First-principles data

PET-MAD-S 1.6 (machine-learned potential) run on cubic potassium calcium fluoride finished: cell volume per atom = 17.1 A^3/atom
LDA run on AlB2-type VB2 (space group P6/mmm) finished: cell volume per atom = 7.5 A^3/atom; vs experiment: volume = 7.82 Å³/atom (diffraction)
r²SCAN run on lithium chromium oxide (space group Fd-3m, No. 227) finished: cell volume per atom = 8.6 A^3/atom; vs experiment: LiCrO2 (R-3m): volume = 8.76 Å³/atom (diffraction)
r²SCAN run on Au2K2S4Sn (space group Fddd, No. 70) finished: cell volume per atom = 27.2 A^3/atom; vs experiment: Au2K2S4Sn (P-1): volume = 26.85 Å³/atom (diffraction)